hexagonal HoMnO3 (No. 185) | AM05 (remark: in its own antiferromagnetic order; 4f moments left out) | net magnetization 0.00 μB per atom
monoclinic CsNiPaS3 (cesium nickel protactinium sulfide) (No. 11) | r2SCAN+rVV10 | magnitude of the Ni spin magnetic moment with spin-orbit coupling 0.13 μ_B | magnitude of the Pa spin magnetic moment with spin-orbit coupling 0.15 μ_B | total spin moment M_spin with spin–orbit coupling (SOC) 0.06 μB per formula unit
tetragonal Sc-Ag-Au compound Sc5Ag4Au (No. 123) | r2SCAN | average Bader charge of Sc 1.57 e | average Bader charge of Ag -1.52 e | average Bader charge of Au -1.79 e
TiV5 (C2/m), (111) surface | r2SCAN | electron work function 4.09 eV
Li2CaPuF8 (I-4) | r2SCAN | net magnetization 0.33 μB per atom
monoclinic NaCe2Ag3S6 (sodium cerium silver sulfide) (No. 12) | r2SCAN shifted to the HSE06 gap | long-wavelength limit of the optical refractive index n∞ 3.03 | high-frequency dielectric constant 9.17 | n(589 nm) 3.33 | long-wavelength birefringence 0.361 | birefringence Δn at 589 nm 0.691 | direct absorption edge (α = 1 μm⁻¹) 1.49 eV
orthorhombic La3Ga3Ge (lanthanum gallium germanide) (No. 44) | r2SCAN | saturation magnetization 0.068 T | Fermi-level spin polarization 29 %
HfTiZn (P4/nmm) | PBEsol | lowest q = 0 optical phonon frequency ν_opt (minus sign if imaginary) 93.77 cm-1
monoclinic LiSrB3S6 (No. 9) | r2SCAN | E(VB) − E(VB−1) 0.06 eV
orthorhombic ZnGeN2 (No. 33), self-trapped electron polaron | r2SCAN (remark: no self-trapped carrier was found) | E_trap 0.00 eV
orthorhombic SrBi2Nb2O9 (strontium bismuth niobium oxide) (No. 36), point defect Li_Sr | r2SCAN with HSE06 band edges (remark: further charges may be stable) | trap level Et − Ev (+/-) 0.76 eV | trap depth Ec − Et (+/-) 2.88 eV
rhombohedral Pd8OsSe15 (palladium osmium selenide) (No. 146) | r2SCAN+rVV10 | net magnetization 0.00 μB per atom
Tb5Tl3 (I4/mcm) | r2SCAN | ρλ along the worst axis 69.3 ×10⁻¹⁶ Ω m² | degree of transport spin polarisation 8 %
Zr6CoSe2 (P31m), neutral Zr vacancy (11-fold site), 27-atom cell, from the pure elements | HSE06 (remark: doubtful: it includes the strain energy of another functional's geometry) | E_form 2.04 eV
SrTiO3/K0.5Ag0.5Nb0.5Sb0.5O3 heterojunction (substrate: SrTiO3(001)) | a dielectric-dependent hybrid with spin–orbit coupling | barrier height for holes going from SrTiO3 to K0.5Ag0.5Nb0.5Sb0.5O3 0.186 eV | calculated band gap of SrTiO3 3.447 eV | calculated band gap of K0.5Ag0.5Nb0.5Sb0.5O3 4.047 eV
orthorhombic LaMnS3 (lanthanum manganese sulfide) (No. 62) | r2SCAN | ρλ along the worst axis 496 ×10⁻¹⁶ Ω m²
β′-NbRu(110)/monoclinic SrAl4O7(001) stack | r2SCAN+rVV10 (remark: this method failed a lab check: work of separation) | work of separation per unit area 2.21 J m⁻²
orthorhombic BaYAgTe2Se (No. 63) | r2SCAN+rVV10 | occupied Te 5s band center relative to the valence band maximum -10.58 eV | Te 5p orbital occupancy per atom 4.9 | occupied Te 5p band center relative to the valence band maximum -2.05 eV | Se 4p orbital occupancy per atom 5.0 | occupied Se 4p band center relative to the valence band maximum -2.80 eV
rhombohedral Ba-Mg-In compound Ba2Mg3In (No. 166) | r2SCAN | PDOS(EF) of barium 5d orbitals per eV per atom of Ba 1.22 | PDOS(EF) of indium 5s orbitals per eV per atom of In 0.035 | PDOS(EF) of indium 5p orbitals per eV per atom of In 0.61
monoclinic B2S2O9 (No. 5) | rev-vdW-DF2 | electron band mass 0.68 m_e
NaCl-type ZnSe | HSE06+D3 | mean atomic volume 18.0 Å³ per atom; vs lab value: ZnSe (F-43m): volume 22.76 Å³/atom (diffraction)
monoclinic Sr2NpZrO6 (strontium neptunium zirconium oxide) (No. 12) | r2SCAN+U | largest sphere-integrated spin magnetic moment 2.59 μ_B
non-crystalline molybdenum-boron-phosphorus (54 at.% Mo, 40 at.% B and 6 at.% P) | r2SCAN (remark: a learned potential made the glass) | density 8.185 g cm⁻³ | average bond length 2.538 Å | energy of formation -0.133 eV atom⁻¹
orthorhombic Sr2VN3 (strontium vanadium nitride) (No. 63) | r2SCAN | absolute value of eQV_zz/h at the vanadium nucleus 6.65 MHz | highest nuclear quadrupole resonance frequency of vanadium 1.39 MHz